DFT results

DFT-r2SCAN run on rock-salt ZrN finished: 50 K vibrational entropy = 1.4 J/(mol K), 100 K vibrational entropy = 8.4 J/(mol K), 200 K vibrational entropy = 24.8 J/(mol K), 298 K vibrational entropy = 39.2 J/(mol K), 600 K vibrational entropy = 70.0 J/(mol K), 1000 K vibrational entropy = 94.6 J/(mol K); vs measured: standard entropy 38.9 J/(mol K) (cubic, 298 K)
DFT-PBEsol run on Zr2CO (No. 166) finished: lowest zone-center optical phonon frequency (negative if imaginary) = 182.9 cm^-1, mean linear thermal expansivity at 300 K = 6.938 10⁻⁶/K, α⊥c(300 K) = 6.991 10⁻⁶/K, linear expansion coefficient α∥c at 300 K = 6.832 10⁻⁶/K, mean Gruneisen parameter ⟨γ⟩ (300 K) = 1.664, constant-pressure heat capacity (Cp) at 300 K = 81.20 J/(mol K)
PBEsol+DMFT run on SrRh2Zn2 (No. 139), (100) surface, film thickness 6.4 Å finished: Sommerfeld coefficient = 8.900 mJ/(mol K²)
r²SCAN+rVV10 run on amorphous Si54K30P16 oxide (remark: a learned potential made the glass) finished: S_vib at T = 300 K = 2.20 k_B per atom, zero-point energy = 92.8 meV per atom
DFT-r2SCAN run on Ta3AlB4 (No. 47) finished: E_above_hull = 97 meV per atom, cohesive energy = 7.16 eV per atom, density of states at the Fermi energy = 0.44 per eV per atom, bare electronic specific heat coefficient γ = 8.32 mJ/(mol K²), theoretical density = 11.75 g/cm^3, spin-orbit-corrected formation energy per atom = -0.635 eV per atom
PBEsol+DMFT run on ordered Zr1.5Ti0.5CuAu3 (No. 107) finished: Sommerfeld coefficient = 14.202 mJ/(mol K²)
DFT-r2SCAN run on Zr2Pt2Zn (P4/mbm) finished: E_above_hull = 110 meV per atom, cohesive energy = 5.76 eV per atom, density of states at the Fermi energy = 0.60 per eV per atom, bare electronic specific heat coefficient γ = 7.05 mJ/(mol K²), theoretical density = 11.34 g/cm^3, spin-orbit-corrected formation energy per atom = -0.912 eV per atom
r²SCAN+rVV10 run on TlRhNpS3 (No. 11) finished: E_above_hull = 133 meV per atom, cohesive energy = 4.79 eV per atom, density of states at the Fermi energy = 0.41 per eV per atom, bare electronic specific heat coefficient γ = 5.76 mJ/(mol K²), theoretical density = 7.15 g/cm^3, spin-orbit-corrected formation energy per atom = -1.033 eV per atom
DFT-r2SCAN run on ordered Ca2Ga0.5Al0.5 (No. 216) finished: E_above_hull = 39 meV per atom, cohesive energy = 2.74 eV per atom, density of states at the Fermi energy = 0.34 per eV per atom, bare electronic specific heat coefficient γ = 2.40 mJ/(mol K²), theoretical density = 2.31 g/cm^3
r²SCAN+rVV10 run on Sr2NiRh (R3m) finished: E_above_hull = 0.0 meV per atom, cohesive energy = 3.80 eV per atom, density of states at the Fermi energy = 1.13 per eV per atom, bare electronic specific heat coefficient γ = 10.64 mJ/(mol K²), theoretical density = 4.65 g/cm^3
r²SCAN+rVV10 run on Ba2Zr6BCl17 (No. 87) finished: Cv (T = 50 K) = 179 J/(mol K), Cv (T = 100 K) = 377 J/(mol K), Cv (T = 200 K) = 541 J/(mol K), Cv (T = 298 K) = 593 J/(mol K), Cv (T = 600 K) = 632 J/(mol K), Cv (T = 1000 K) = 642 J/(mol K)
DFT-r2SCAN run on Zr2MoPd (No. 123) finished: E_above_hull = 0.0 meV per atom, cohesive energy = 5.69 eV per atom, density of states at the Fermi energy = 0.61 per eV per atom, bare electronic specific heat coefficient γ = 5.72 mJ/(mol K²), theoretical density = 8.62 g/cm^3
DFT-r2SCAN run on Ba3Hf2O7 (No. 139) finished: 50 K vibrational entropy = 31 J/(mol K), 100 K vibrational entropy = 103 J/(mol K), 200 K vibrational entropy = 229 J/(mol K), 298 K vibrational entropy = 324 J/(mol K), 600 K vibrational entropy = 515 J/(mol K), 1000 K vibrational entropy = 664 J/(mol K)
PET-OMAD-S (machine-learned potential) run on HfCuGaAl (No. 47) finished: lowest zone-center optical phonon frequency (negative if imaginary) = 93.68 cm^-1, mean linear thermal expansivity at 300 K = 21.37 10⁻⁶/K, mean Gruneisen parameter ⟨γ⟩ (300 K) = 2.863, constant-pressure heat capacity (Cp) at 300 K = 99.28 J/(mol K), entropy at 298.15 K = 138.60 J/(mol K)
DFT-r2SCAN run on CaTi2Rh2 (No. 139) finished: E_above_hull = 45 meV per atom, cohesive energy = 5.07 eV per atom, density of states at the Fermi energy = 0.86 per eV per atom, bare electronic specific heat coefficient γ = 10.10 mJ/(mol K²), theoretical density = 5.88 g/cm^3
DFT-r2SCAN run on X2-Sc2SiO5 finished: 50 K vibrational entropy = 4.8 J/(mol K), 100 K vibrational entropy = 24.0 J/(mol K), 200 K vibrational entropy = 76.8 J/(mol K), 298 K vibrational entropy = 125.6 J/(mol K), 600 K vibrational entropy = 237.6 J/(mol K), 1000 K vibrational entropy = 332.0 J/(mol K)
a learned potential, harmonic, at constant volume, without any electrons' part, on a structure that the potential relaxed and DFT didn't run on Ba2LaAu2Zn (No. 123) finished: harmonic phonon heat capacity at 298 K calculated with a machine-learned potential = 148.2 J/(mol K)
PBEsol+DMFT run on TiCuPt3Al (Amm2) finished: Sommerfeld coefficient = 9.090 mJ/(mol K²)
PBEsol+DMFT run on MnGe (P213), +3% uniaxial strain along [001] finished: Sommerfeld coefficient = 21.20 mJ/(mol K²); vs measured: unstrained MnGe (P213): Sommerfeld coefficient 16 mJ/(mol K²)
PBEsol+DMFT run on CoCu3 (No. 166) finished: Sommerfeld coefficient = 27.472 mJ/(mol K²)
DFT-r2SCAN run on Ag8Zn4In (No. 12) finished: E_above_hull = 30 meV per atom, cohesive energy = 2.42 eV per atom, density of states at the Fermi energy = 0.24 per eV per atom, bare electronic specific heat coefficient γ = 7.4 mJ/(mol K²), theoretical density = 9.51 g/cm^3
PBEsol+DMFT run on Hf4RhGa (No. 123) finished: Sommerfeld coefficient = 7.944 mJ/(mol K²)
r²SCAN+rVV10 run on ordered Mg0.5Cd0.5Te0.25Se0.75 (No. 5) finished: 50 K vibrational entropy = 13.8 J/(mol K), 100 K vibrational entropy = 32.0 J/(mol K), 200 K vibrational entropy = 59.4 J/(mol K), 298 K vibrational entropy = 77.8 J/(mol K), 600 K vibrational entropy = 111.6 J/(mol K), 1000 K vibrational entropy = 136.8 J/(mol K)
DFT-r2SCAN run on HfCoNiCu (No. 47) finished: E_above_hull = 117 meV per atom, cohesive energy = 5.12 eV per atom, density of states at the Fermi energy = 0.15 per eV per atom, bare electronic specific heat coefficient γ = 1.44 mJ/(mol K²), theoretical density = 11.66 g/cm^3, spin-orbit-corrected formation energy per atom = -0.221 eV per atom
PBEsol+DMFT run on TiCoP (No. 62) finished: Sommerfeld coefficient = 1.419 mJ/(mol K²)
PBEsol+DMFT run on CaRh3SnGe (No. 187) finished: Sommerfeld coefficient = 6.714 mJ/(mol K²)
DFT-r2SCAN run on amorphous N47Mo36Si17 (remark: a learned potential made the glass) finished: S_vib at T = 300 K = 2.06 k_B per atom, zero-point energy = 77.9 meV per atom
DFT-r2SCAN run on BaAg2Ga2 (No. 139) finished: E_above_hull = 29 meV per atom, cohesive energy = 3.02 eV per atom, density of states at the Fermi energy = 0.45 per eV per atom, bare electronic specific heat coefficient γ = 5.30 mJ/(mol K²), theoretical density = 6.98 g/cm^3
DFT-r2SCAN run on CaYB12 (Fm-3m) finished: E_above_hull = 1 meV per atom, cohesive energy = 6.23 eV per atom, density of states at the Fermi energy = 0.07 per eV per atom, bare electronic specific heat coefficient γ = 2.2 mJ/(mol K²), theoretical density = 3.10 g/cm^3
r²SCAN+U+rVV10 run on K2NiBr6 (Fm-3m) finished: E_above_hull = 110 meV per atom, density of states at the Fermi energy = 0.50 per eV per atom, bare electronic specific heat coefficient γ = 10.62 mJ/(mol K²), theoretical density = 4.08 g/cm^3
PBEsol+DMFT run on NiCu3Al (No. 160) finished: Sommerfeld coefficient = 10.190 mJ/(mol K²)
DFT-r2SCAN run on La2Pd3InGe4 (No. 115) finished: E_above_hull = 20 meV per atom, cohesive energy = 4.62 eV per atom, density of states at the Fermi energy = 0.34 per eV per atom, bare electronic specific heat coefficient γ = 8.1 mJ/(mol K²), theoretical density = 8.18 g/cm^3